1. Cu₂₄P₇NSe₁₆S₁₆ in Cm, monoclinic: r²SCANh net moment 0.00 μB per atom
2. Ge₄Sn₂S₄TeSe in Cm, monoclinic, under biaxial strain of -1.5% in the (001) plane: DFT-r2SCAN (remark: doubtful: it relaxed to a cell whose proportions differ from the given one's by over 8%) lowest optical phonon at the zone centre (negative if imaginary) 44.48 cm⁻¹
3. Sc₂Ir₆P in Fm3̄m, cubic: DFT-r2SCAN energy of formation -0.75 eV per atom
4. L12 scandium trialuminide in Pm3̄m, cubic: r²SCAN0 bulk modulus 98 GPa [measured: bulk modulus 91.5 GPa (L12 ordered cubic, 298 K)]
5. Ga₅Al₂P₄Sb₃ in R3m, rhombohedral, under biaxial strain of +1.2% in the (101̄0) plane: DFT-r2SCAN strain normal to the (10-10) plane -0.745 %
6. Cu₂NiF₆ in C2/c, monoclinic: r²SCAN+U nearest neighbours (Cu–F) 1.83 Å, nearest neighbours (Ni–F) 1.96 Å
7. Nb₃SBr₇ in P3m1, trigonal, sulfur vacancy defect (Vac(S)), at the defect's most favorable μ limit: r²SCAN+rVV10 with HSE06 band edges formation energy with Fermi level at valence band top (charge +2) 2.29 eV, formation energy with Fermi level at valence band top (charge +1) 1.46 eV, formation energy with Fermi level at valence band top (charge 0) 1.95 eV, formation energy with Fermi level at valence band top (charge -1) 3.65 eV
8. BaCu2SnTe4 in I222: r²SCAN+rVV10 volume 32.5 Å³ per atom
9. TaNi₂B₄ in Immm, orthorhombic, under 1.5 GPa pressure: DFT-r2SCAN longest distance from B to its first shell of neighbours 1.838 Å, change in volume -0.531 %
10. Nb₃Ru₄Ga in R3̄m, rhombohedral: DFT-r2SCAN colour CIELAB (L*) 81, colour CIELAB (a*) 0.00, colour CIELAB (b*) 0.00, colour CIELAB (C*) 0.00
11. KNaHg₂Br₆(112̄0) in R3̄, rhombohedral, 3.6 Å thick layer: HSE12+SOC surface electron affinity 3.05 eV
12. CaAuIn₂ in Cmcm, orthorhombic, dilute Zr dopant: DFT-r2SCAN (remark: it replaces Ca) heat of solution at saturation 0.98 eV, change of volume -11.8 Å³ per solute atom
13. SrMo₀.₅Fe₀.₅O₃ in Pm3̄m, cubic, randomly substituted solid solution: DFT-HSE06 calculated band gap 1.22 eV [measured: undoped SrMo0.5Fe0.5O3 (double perovskite, P4/mmm): band gap 0 eV (metallic, no gap)]
14. ScMgGa₂ in Cmcm, orthorhombic: DFT-r2SCAN states at the Fermi level 0.41 per eV per atom
15. Ag3Ga3Al2 in C2/m: DFT-r2SCAN plasma frequency 6.47 eV, rms Fermi velocity 10.3 ×10⁵ m/s, resistivity times mean free path 12.6 ×10⁻¹⁶ Ω m², lowest plasma frequency 5.42 eV, highest plasma frequency 7.06 eV, resistivity times mean free path along best axis 10.6 ×10⁻¹⁶ Ω m²
16. Ag₂CdSiO₄ in Pc, monoclinic: DFT-HSE06 calculated band gap 1.73 eV